Calculated properties

PET-OMat-S (machine-learned potential) run on MnCo2Ga3 in P4/mmm, at 4 GPa finished: mean atomic volume = 12.1 Å³ per atom
HSE06 run on Cd3Se3TeZn in Cm finished: unit-cell parameter a = 16.07 Å, lattice parameter b = 4.329 Å, c lattice constant = 7.531 Å, crystallographic density Dx = 5.497 g/cc, mean nearest-neighbor separation = 2.597 Å, cell angle beta (conventional cell) = 117.8 deg
r2SCAN run on HoMo15C8 in P1 finished: formation energy from the elements = -0.13 eV/atom
r2SCAN run on AuBa6Ru in R-3 finished: μ_Ru = 0.10 Bohr magnetons
r2SCAN+rVV10 run on MoO3 in Pc finished: C44 = 19.9 GPa, C55 = 45.9 GPa, C66 = 51.6 GPa, C15 = 3.7 GPa, C25 = -1.2 GPa, C35 = 0.0 GPa
r2SCAN run on V3FeRu in C2/m finished: formation energy from the elements = -0.19 eV/atom
rSCAN run on As2Au3CsRb2 in R-3m finished: computed energy band gap = 1.51 eV
r2SCAN+rVV10 run on RbK3Na2Cl6 in C2/m finished: computed energy band gap = 5.62 eV
r2SCAN+rVV10 run on RbS5Sr2U in Immm finished: occupation n_4p per Rb atom = 6.0, centre of gravity of the occupied Rb 4p states with respect to the top of the valence band = -10.56 eV, occupation n_6d per U atom = 2.8, occupation n_5f per U atom = 2.9, centre of gravity of the occupied U 5f states with respect to the top of the valence band = -0.99 eV, occupation n_3p per S atom = 4.9
r2SCAN+D3(BJ) run on O2Se in Pmc21, (010) biaxial strain, ε = -2% finished: energy at which optical absorption first reaches 10 per micrometre = 4.470 eV, reflectivity at 589 nm = 13.88 %, optical constant n at 589 nm = 2.188, imaginary part of the refractive index at 589 nm = 0.000, optical constant n at 193 nm = 2.292, imaginary part of the refractive index at 193 nm = 1.231; vs measured: unstrained O2Se (P42/mbc): refractive index = 1.76 (at 589 nm)
HSE06 run on KRhF6 in R-3 finished: optical permittivity ε_opt = 2.55, refractive index = 1.60, refractive index anisotropy (Δn) = 0.022, reflectance in the transparent region below the gap = 0.053, clamped-ion polarisability = 9.33 Å³ per formula unit
r2SCAN+rVV10 run on AcHI in R-3m finished: highest pure quadrupole resonance frequency of iodine = 23.2 MHz
rSCAN run on I6K2Pt in P4/mnc finished: mean atomic volume = 38.9 Å³ per atom; vs measured: volume = 37.90 Å³/atom (diffraction)
perturbation theory (r2SCAN) run on CdMg3Sb8 in C222, temperature: 600, bands: hse06, carriers: electrons, doping: 19 finished: ε∞ (AMSET input) = 14.4
r2SCAN with HSE06 band edges run on Cd3(AsO4)2 in P21/c, Cl on O's site, site 4e at 0.12 0.56 0.11 finished: (1+/1−) thermodynamic transition level above the valence band edge = 3.03 eV, (1+/1−) thermodynamic transition level below the conduction band edge = 0.48 eV
r2SCAN+rVV10 run on CoAuTe4 in P2/m finished: computed energy gap including spin-orbit interaction = 0.00 eV
r2SCAN run on RuTa in P4/mmm, pressurized to 8 GPa finished: ΔV/V0 = -2.759 %
HSE06 + SOC run on PtSnTe in Pca21, conduction-band electrons finished: Seebeck coefficient α for a doping density of 1e+18/cm³ at 900 K = 64 μV K⁻¹, Seebeck coefficient α for a doping density of 1e+19/cm³ at 900 K = 23 μV K⁻¹, Seebeck coefficient α for a doping density of 1e+20/cm³ at 900 K = -161 μV K⁻¹, Seebeck coefficient α for a doping density of 1e+21/cm³ at 900 K = -90 μV K⁻¹
HSE06 run on Ca2RuO4 in I4/mmm finished: computed bandgap Eg for a single spin orientation = 1.87 eV
r2SCAN run on Au5Cu4Zn4 in I4/m finished: formation energy from the elements = -0.14 eV/atom
r2SCAN run on Ni3Sn-type Al3La in P63/mmc finished: abs(CQ) for Al = 0.791 MHz, highest pure quadrupole resonance frequency of aluminum = 0.229 MHz
r2SCAN run on BaO3Se(10-1) surface in P21/m, Se-terminated, with 2 O beneath, from the bulk band edges finished: surface IP = 6.04 eV
HSE06 run on CdO in P3m1, substitutional Al impurity at the Cd site (site 2 of 6), site fraction 1/24 (remark: doubtful: it includes the strain energy of another functional's geometry) finished: substitutional energy = -4.73 eV
r2SCAN+rVV10 run on HfSe3 in P21/m finished: mean on-site force constant Φii of Hf = 199 N/m, mean on-site force constant Φii of Se = 129 N/m